Computed values

Within DFT-LDA, Co2NiZnN (P4/mmm) is found to have a mean density of states in a window of roughly ±0.2 eV centred on EF of 1.035 states/eV per atom, a near-EF spin polarization of -7.99 % and a maximum atom-resolved spin moment of 0.551 Bohr magnetons. Hf4SiC2 (Cmcm) was studied in r²SCAN+rVV10, where its density equals 11.87 g/cm3, its decomposition energy ΔEd (compound minus competing phases) equals 67 meV per atom, its cohesion energy equals 7.63 eV atom⁻¹ and its electronic DOS g(EF) equals 0.33 per eV per atom. Electrons in the conduction band of behierite (TaBO4) was studied in r²SCAN + spin-orbit coupling, where its Seebeck coefficient (1e+18 cm⁻³ doping, 900 K) equals -867 μV K⁻¹, its Seebeck coefficient (1e+19 cm⁻³ doping, 900 K) equals -669 μV K⁻¹, its Seebeck coefficient (1e+20 cm⁻³ doping, 900 K) equals -470 μV K⁻¹ and its Seebeck coefficient (1e+21 cm⁻³ doping, 900 K) equals -270 μV K⁻¹. HgAl4Sb4S (R3m) was studied in r²SCAN, where its electron effective mass equals 0.13 mₑ. LaIrSn2 (Immm) was studied in r²SCAN, where its reflectivity for light of wavelength 450 nm equals 43 %, its reflectivity for light of wavelength 550 nm equals 45 %, its reflectivity for light of wavelength 633 nm equals 43 % and its reflectivity for light of wavelength 650 nm equals 42 %. Li3PrPm2Se6 (C2/m) was studied in r²SCAN shifted to the HSE06 gap, where its refractive index along c* at a wavelength of 589 nm equals 2.61, its refractive index na at 589 nm equals 2.75 and its b-axis refractive index at 589 nm equals 2.75. Within HSE03, a (001) slab of MgIrGe (P4/nmm) (12.3 Å thick film) is found to have a mean density of states in a window of roughly ±0.2 eV centred on EF of 0.387 states/eV per atom. orthorhombic PtGe2 (010) deposited on D03 Fe3Al (100) was studied in r²SCAN+rVV10, where its W_sep equals 3.68 J/m², its shortest interatomic distance across the interface equals 2.50 Å and its CPD equals 0.70 eV. As measured, Rh (Fm-3m) has a transverse speed of sound of 3470 m/s, or 3.47 km/s and a Debye temperature of 478 K (from elastic constants). Within r²SCAN, Rh (P6_3/mmc) is found to have a polycrystalline transverse sound velocity of 3.394 km/s and a Debye temperature from elastic constants of 469.8 K. The (10-1) surface of Sr3MoO6 (P21/c) (ending in O over O, O and Sr) was studied in r²SCAN, where its occupied surface-state energy relative to the VBM equals 0.84 eV and its directionally averaged tensile surface stress equals 1.8 N/m. Within r²SCAN, a (100) slab of Heusler ScNi2Sn (Fm-3m) (terminated by a half layer of Ni, with ScSn beneath) is found to have a WF of 4.2 eV. A (201) slab of Sr3ZnO4 (Cmmm) (O-terminated, with Sr3ZnO2 beneath, from the bulk band edges) was studied in r²SCAN, where its E_vac − E_CBM equals 1.9 eV. Within HSE06 + spin-orbit coupling, ScGeSe3 (Cmc2_1) is found to have an intrinsic σ/τ along the a axis at 300 K of 140 ×10¹⁸ per Ω m s, an intrinsic σ/τ along the a axis at 600 K of 140 ×10¹⁸ per Ω m s, an intrinsic σ/τ along the a axis at 900 K of 140 ×10¹⁸ per Ω m s, a b-axis electrical conductivity per relaxation time σ/τ of the undoped material at 300 K of 7.1 ×10¹⁸ per Ω m s, a b-axis electrical conductivity per relaxation time σ/τ of the undoped material at 600 K of 7.3 ×10¹⁸ per Ω m s and a b-axis electrical conductivity per relaxation time σ/τ of the undoped material at 900 K of 7.7 ×10¹⁸ per Ω m s. Within r²SCAN, Hf2Pt2In (P4/mbm) is found to have a principal component of the electric field gradient at the indium site of 7.46 ×10²¹ V/m² and an asymmetry parameter η of the In EFG tensor of 0.00. Within r²SCAN, Tl3(SO4)F (P-43m) is found to have a shortest S–O bond length of 1.49 Å and a shortest Tl–F bond length of 2.79 Å. The (011) surface of CoSeO4·5H2O (P-1) (ending in O (out of OH2) over 2 H (out of OH2) and H, from the bulk band edges) was studied in r²SCAN+U+rVV10, where its E_vac − E_CBM equals 3.3 eV. Within r²SCAN with HSE06 band edges, a Se-on-Zn antisite in ZnGa2Se4 (P-42m) is found to have a zero-phonon line for electron capture in charge state +1 of 1.44 eV, a Franck–Condon relaxation energy on electron trapping by the +1 charge state of 0.41 eV, an average phonon energy ⟨ħω⟩ for electron trapping at a defect of charge +1 of 23 meV, a classical energy barrier to non-radiative electron capture by the defect in charge state +1 of 0.65 eV, a PL peak position for radiative electron capture by the +1 charge state of 1.03 eV and a PL band width W(300 K) for electron capture by the +1 state of 0.35 eV. A (10-10) slab of ordered Cd0.2Zn0.8S (P3m1) (Cd2Zn3S5-terminated, with Zn5S5 beneath and, on the other side, Zn5S5-terminated, with Cd2Zn3S5 beneath) was studied in r²SCAN, where its mean E_surf equals 0.42 J/m² and its mean tensile surface stress averaged over in-plane directions equals 0.3 N/m. Within an estimate of Ce³⁺'s light (PBEsol ΔSCF and a learned potential's force constants, scaled to measurement), LaAlBr6 (P-1) is found to have an estimated Ce³⁺ 5d→4f emission energy of 3.40 eV. ordered Si0.5Ge0.5Cl2 (Pmn2_1) ((100) plane strained biaxially by +1%) was studied in DFT-LDA, where its lowest ω_opt(Γ) (< 0 if imaginary) equals 17.89 cm^-1. Within optB88-vdW, Ti5Si (R32) is found to have a formation energy from the elements of -0.3 eV atom⁻¹. Within SevenNet-l3i5 (machine-learned potential), Y2MnIr4As3 (P-4m2) (remark: not the ground state; doubtful: it relaxed to a cell whose proportions differ from the given one's by over 8%; without LO-TO splitting) is found to have a highest phonon wavenumber at q = 0 (without LO–TO splitting) of 290 cm^-1. Within r²SCAN+rVV10, cubic TiW (111) [bcc (111)] deposited on hexagonal Ru (0001) is found to have a W_sep of 5.23 J/m², a shortest interatomic distance across the interface of 2.49 Å and a CPD of -0.659 eV. Within r²SCAN, PtAlSi (F-43m) is found to have a σ_abs/V for a small spherical nanoparticle in water at λ = 400–700 nm of 32 μm²/μm³ and a σ_abs/V for a small spherical nanoparticle in water at λ = 700–1350 nm of 2.6 μm²/μm³. Within r²SCAN, YB2C2 (P4/mbm) is found to have an unscreened free-electron (Drude) plasma energy of 5.22 eV, a ħω of the lowest plasmon of 1.66 eV, a transparency window width above the plasmon energy of 0.00 eV, a Q_LSP (−ε′/ε″) at 633 nm of 0.03, a solar absorptivity of the opaque material of 48 % and a T_vis of a 10 nm film of 65 %. half-Heusler ScRhTe was studied in r²SCAN+rVV10, where its κph,a (300 K, r2SCAN BTE) equals 14.41 W/m·K, its κ_lat,b (300 K, BTE, r2SCAN) equals 14.41 W/m·K, its phonon thermal conductivity along the c axis at 300 K from r2SCAN Boltzmann transport calculations equals 14.41 W/m·K, its phonon mean-free-path at a normalised accumulated thermal conductivity of 0.5 at 300 K (Peierls–Boltzmann equation, r²SCAN) equals 53.1 nm, its mean κ_lat at 300 K with no phonon–isotope scattering (r2SCAN phonon BTE) equals 14.71 W/m·K and its four-phonon (4ph) share of scattering among the phonons responsible for heat transport at 300 K from the Peierls–Boltzmann equation in r2SCAN equals 5.0 %. Within r²SCAN+U, ZnSnVF6 (P-31c) is found to have a per-atom electron population of the occupied Zn(3d) states of 10, an occupied Zn 3d band centre relative to the VBM of -6.67 eV, a per-atom electron population of the occupied Sn(5s) states of 1.9, an occupied Sn 5s band centre relative to the VBM of -5.36 eV, a per-atom electron population of the occupied Sn(5p) states of 0.6 and an occupied Sn 5p band centre relative to the VBM of -7.03 eV. K2PdH6 (Fm-3m) was studied in r²SCAN+D3(BJ)-ATM, where its lowest ω_opt(Γ) (< 0 if imaginary) equals 122.8 cm^-1, its mean clamped-ion dielectric constant equals 2.793, its n_avg (long-wavelength limit, mean over directions) equals 1.671 and its birefringence (ne − no) equals 0.000. Within r²SCAN+rVV10, trigonal BaMg2Sb2 (0001) deposited on tetragonal BaZrN2 (001) is found to have a W_sep of 1.16 J/m², a shortest interatomic distance across the interface of 2.03 Å and an interface dipole (ID) of 2.71 eV. Within r²SCAN+U, Cu3Ti2Nb2O12 (C2/m) is found to have a per-atom electron population of the occupied Cu(3d) states of 9.2, an occupied Cu 3d band centre relative to the VBM of -3.42 eV, a per-atom electron population of the occupied Ti(3d) states of 1.8, an occupied Ti 3d band centre relative to the VBM of -3.35 eV, a per-atom electron population of the occupied Nb(4d) states of 2.5 and an occupied Nb 4d band centre relative to the VBM of -4.27 eV. R-3m Sb(0001) on Fd-3m LaRu2(100) was studied in r²SCAN+rVV10, where its W_sep equals 2.22 J/m², its shortest interatomic distance across the interface equals 2.59 Å and its CPD equals 0.59 eV. An O vacancy defect in monoclinic AlNbO4 (Wyckoff 4i, at 0.14 0 0.03 in direct coordinates) was studied in r²SCAN with HSE06 band edges, where its ε(+2/+1) − Ev equals 3.87 eV, its ε(+1/0) − Ev equals 4.21 eV and its acceptor ionization energy (0/-1) equals 4.59 eV.